Ti₅Ge₂C₃ (space group R-3m, #166) / DFT (PBE) / V/N 12.8 A^3/atom
NiFeF6 (space group P-1) / r2SCAN+U / D_calc 4.08 g cm⁻³ / energy relative to competing phases 24 meV atom⁻¹
cubic perovskite AgNiF3 (space group Pm-3m), start: HSE06 / G0W0@HSE06 / HSE06+G0W0 band gap 4.95 eV / spin-conserving E_g^dir (G0W0/HSE06) 4.98 eV / CBM spin splitting ΔE_CBM (G₀W₀/HSE06) 0.00 eV / VBM exchange splitting ΔE_ex (G₀W₀/HSE06) 0.00 eV
CrNiAs (space group P-62m, #189) / r2SCAN+rVV10 / maximum on-site magnetic moment 3.15 μB / volume magnetization μ_0M 0.92 T / magnitude of the spin polarisation of the Fermi-level density of states 16 % / energetic preference for ferromagnetism over the lowest-lying alternative ordering 77 meV per magnetic atom; vs observed: ordered moment = 1.25 μB (powder, for Cr, neutron diffraction), saturation moment per atom = 0.3713 μB (powder, 4.2 K, SQUID magnetometry)
IrSbTe (space group P2₁3, #198) / r2SCAN meta-GGA / conduction-band effective mass 0.93 m_e
rhodium monotelluride (space group R-3m, #166) / r2SCAN+rVV10 / D_calc 8.78 g cm⁻³ / cohesive energy per atom 4.33 eV atom⁻¹ / N(E_F) 0.62 per eV per atom
SbB3S6 (space group Cc) / r2SCAN meta-GGA / D_calc 2.00 g cm⁻³ / energy relative to competing phases 11 meV atom⁻¹ / cohesive energy per atom 4.33 eV atom⁻¹
(ClO₂)SbF₆ (space group P2/c, #13) / diffusion Monte Carlo on cohesion (with LDA's fixed nodes, against r2SCAN+rVV10) / diffusion Monte Carlo correction to the cohesive energy -0.16 eV atom⁻¹